| compound | symmetry | system | theory | theoretical E_g [eV] | experimental value |
|---|---|---|---|---|---|
| ordered Mg₀.₅Zn₀.₅S₀.₅Se₀.₅ | P3m1 | biaxially strained by -0.5% in the (0001) plane | PBE0@PBE | 3.5 | - |
| purple plague (AuAl2) | Fm-3m | at 10 GPa | r2SCAN | 0.0 | AuAl2 (Fm-3m) at ambient pressure: band gap = 0 eV (a metal, no gap) |
| zirconium germanate | Pmn2₁ | biaxially strained by +1.5% in the (100) plane | LDA | 1.8 | - |
| calcium silicon nitride | I-42d | - | r2SCAN | 4.5 | CaSiN2 (orthorhombic, Pbca): optical gap = 4.16 eV (approximate value, diffuse reflection spectrum) |
| BiTeY | P4/nmm | - | r²SCAN+rVV10 | 0.0 | - |
| RuSe2 | Pa-3 | - | r²SCAN+rVV10 | 0.5 | band gap = 0.76 eV (single crystal, optical absorption) |
| bismuth telluroiodide | Pnma | - | HSE06 | 1.7 | BiTeI (P3m1): optical gap = 0.46 eV (E parallel to c, possibly direct transition) |
| ordered Ga₀.₆Al₀.₄N | I-4m2 | - | PBE+D3(BJ) | 2.3 | Ga0.6Al0.4N (alloy, wurtzite, P63mc): band gap = 4.22 eV (film, 295 K, optical transmission) |
| Ag₂S₄SiSr | I-42m | - | DD-RSH-CAM with spin-orbit coupling | 2.3 | band gap = 2.08 eV (tetragonal Ag2BaGeS4 type, powder, diffuse reflectance) |
| Mo₂PbS₆Sn | P1 | - | HSE06 | 0.8 | - |
| ordered In₀.₅Al₀.₅N | Cm | - | HSE06 | 2.7 | In0.5Al0.5N (alloy, wurtzite, P63mc): optical gap = 2.56 eV (film, sputtered on sapphire, degenerate n-type 10^20-10^21 cm-3, Burstein-Moss shifted) |
| AgMoNbO₆ | P-1 | - | HSE06 | 2.6 | - |